| crystal | symmetry | case | lab value | method | remark | result |
|---|---|---|---|---|---|---|
| InMoO4 | Cmmm | - | - | Boltzmann equation in r2SCAN+U | without scattering by spins | κ_lat anisotropy ratio (max/min) at 300 K from BTE calculations using r2SCAN with a Hubbard U correction 2.71; κ_lat along the lowest-conductivity axis (T = 300 K, BTE, r²SCAN+U) 9.74 W/(m·K); Tr(κph)/3 at 300 K from the phonon Boltzmann equation at the r2SCAN+U level 16.65 W/(m·K); κl,avg at T = 300 K and grain size d = 20 nm from r²SCAN+U 8.07 W/(m·K) |
| Ba2Cu2AlF12 | P-1 | - | - | r²SCAN | - | me* 37.00 m0 |
| AgAuZn3 | Cmcm | - | - | r²SCAN | - | density of states at the Fermi energy including spin-orbit interaction 0.26 per eV per atom |
| Tl2Ba2CuO6 | I4/mmm | - | - | r²SCAN | - | size of the spin moment per copper atom with spin-orbit interaction included 0.46 μ_B |
| lithium triniobate (LiNb3O8) | Cm | - | - | r²SCAN | - | largest linear electro-optic coefficient 13.2 pm/V; maximum electro-optic figure of merit n³r 126 pm/V; maximum electro-optic figure of merit n³r/ε (ε along the field) 3.31 pm/V |
| Ca3Fe2Hf2SiO12 | I41/acd | - | - | r2SCAN+U | - | size of the spin moment per iron atom with spin-orbit interaction included 3.78 μ_B |
| Ba2SnAsP | P21/m | - | - | r2SCAN+rVV10 | - | elastic tensor component C46 1.4 GPa |
| CsCl-type YIr | - | - | volume = 19.65 Å³/atom (diffraction) | r²SCAN | - | ZPE-induced relative change in equilibrium volume 0.23 % of volume; average atomic volume at 300 K 20.10 Å^3/atom; density at 300 K 11.61 g/cc; static bulk modulus B0 138 GPa; 0 K bulk modulus 137 GPa; 300 K bulk modulus 134 GPa |
| Cu2Al | Cmcm | (001) surface, 6.4 Å film | - | WC | doubtful: it includes the strain energy of another functional's geometry | surface formation energy 1.59 J m-2 |
| C14H10CuN6O4 | Cc | - | - | HSE | - | maximum absolute site-projected moment within Cu spheres 0.77 μ_B |
| ScZnAl | P63/mmc | - | - | r²SCAN | - | absolute value of the nuclear quadrupole coupling constant of zinc 12.9 MHz; highest-frequency Zn NQR line 3.87 MHz; aluminum electric field gradient (Vzz) 2.76 ×10²¹ V/m²; Al quadrupolar asymmetry parameter ηQ 0.00; absolute value of the nuclear quadrupole coupling constant of aluminum 9.77 MHz; highest-frequency Al NQR line 2.93 MHz |
| SrZr2N3 | P-3m1 | - | - | GGA-PBEsol | - | ρ 6.49 g/cc; signed distance to the hull of all other phases (positive above) -11 meV atom⁻¹; electronic DOS g(EF) 0.23 per eV per atom |
| Ni6OF11 | Cm | - | - | r2SCAN+U | - | electron effective mass along b 16 m0 |
| BaZr5N7 | Cmcm | - | - | r²SCAN | - | barium electric field gradient (Vzz) -11.7 ×10²¹ V/m²; Ba quadrupolar asymmetry parameter ηQ 0.32; absolute value of the nuclear quadrupole coupling constant of barium 66.7 MHz; highest-frequency Ba NQR line 33.9 MHz |
| Fe2Co2Al3Si | P4/mmm | ordered P4/mmm structure with 8% unlike-atom pairs | - | GGA-PBEsol | - | cell length a 2.809 angstrom; unit-cell parameter c 22.46 angstrom; ρ 6.346 g/cc; average nearest-neighbor distance ⟨dNN⟩ 2.406 angstrom |
| NiPdTe6 | R-3 | - | - | r2SCAN+rVV10 | - | DOS at the Fermi level 0.40 per eV per atom |
| Na3CoO3 | P-1 | (100) surface, ending in Na over Co | - | r2SCAN+U | - | local magnetic moment of the topmost Co atoms 2.68 μ_B |
| fluorite cadmium(II) fluoride | Fm-3m | - | highest zone-centre phonon = 315 cm⁻¹ (300 K, Raman scattering) | r²SCAN | without LO-TO splitting | ω_max(Γ) 313 1/cm |
| TiCr3Ge2C2 | P3m1 | - | - | r²SCAN | - | Ti 3d PDOS per atom integrated over occupied states 2.9; EF-referenced center of mass of the occupied Ti 3d partial DOS -2.84 eV; Cr 3d PDOS per atom integrated over occupied states 5.0; EF-referenced center of mass of the occupied Cr 3d partial DOS -2.73 eV; Ge 4s PDOS per atom integrated over occupied states 1.5; EF-referenced center of mass of the occupied Ge 4s partial DOS -8.89 eV |
| BiCu16In8Al7Se16S16 | P1 | - | - | r2SCANh | - | calculated band gap 1.59 eV |
| Hg2Tl6SeS2 | C2/m | - | - | r2SCAN+rVV10 | - | hull distance 59 meV atom⁻¹; energy of cohesion 2.51 eV per atom; ρ 8.69 g/cc; formation energy with SOC -0.223 eV per atom |
| Cs2Np2PuTe6 | C2/m | - | - | r2SCAN+rVV10 | - | on-site magnetic moment m_Np 3.70 μ_B; on-site magnetic moment m_Pu 4.75 μ_B |
| Ga4N2AsSb | P-4m2 | Te_Sb center, sublattice concentration 1/4 | - | r²SCAN | - | cell length a 3.648 angstrom; unit-cell parameter c 10.65 angstrom; mean distance between the dopant and its 4 nearest neighbours 2.644 angstrom; lattice volume change on a per-atom basis 0.476 % |
| Ba3Pd3Sn | Cmcm | - | - | r²SCAN | - | ωp 2.15 eV; r.m.s. Fermi speed 2.84 ×10⁵ m/s; electrical resistivity times electron MFP 33.8 ×10⁻¹⁶ Ω m²; minimum plasma frequency 1.48 eV; max. plasma freq. 2.94 eV; ρ × λ (best axis) 20.8 ×10⁻¹⁶ Ω m² |
| BaErAgSe3 | Cmcm | - | - | r2SCAN+rVV10 and r2SCAN | - | strongest IR peak position 111 1/cm; highest infrared intensity among the vibrational modes 368 km/mol; combined IR intensity of all vibrational modes 1125 km/mol; maximum polar-mode LO frequency ωLO 199 1/cm |
| Ba2SrCaSb2O | Immm | - | - | r2SCAN+rVV10 | - | bandgap pressure coefficient αP -57.9 meV/GPa; calculated V(dE_g/dV) 2.56 eV; calculated volume deformation potential of the minimum direct band gap 2.56 eV; bulk modulus B 44.1 GPa |
| sodium hexafluoroarsenate (NaAsF6) | Fm-3m | p-type transport | - | r2SCAN+SOC | The holes are so heavy that they may hop rather than move in bands, which the calculation assumes | maximum PF/τ at 300 K 20 ×10¹⁰ W/(m K² s); maximum PF/τ at 600 K 18 ×10¹⁰ W/(m K² s); maximum PF/τ at 900 K 15 ×10¹⁰ W/(m K² s) |
| BaYO(BO3) | Pnma | - | - | r²SCAN | - | ρ 4.86 g/cc; signed distance to the hull of all other phases (positive above) 82 meV atom⁻¹; energy of cohesion 6.64 eV per atom |
| Ag5Si | P-62m | - | - | r²SCAN | - | enthalpy of formation 0.14 eV per atom |
| ecandrewsite (zinc metatitanate) | - | - | band gap = 3.1 eV | HSE | - | calculated minimum direct energy gap 4.78 eV |
| Y3Ga4Si2 | C2/m | - | - | r²SCAN | - | elastic tensor component C44 68.7 GPa; elastic tensor component C55 61.6 GPa; elastic tensor component C66 66.9 GPa; elastic tensor component C15 -22.5 GPa; elastic tensor component C25 -11.3 GPa; elastic tensor component C35 -18.8 GPa |
| ThTe(110) (Pm-3m) deposited on BaAu2P4(001) (Fddd) | - | - | - | r2SCAN+rVV10 | - | closest atomic contact across the interface 2.77 angstrom |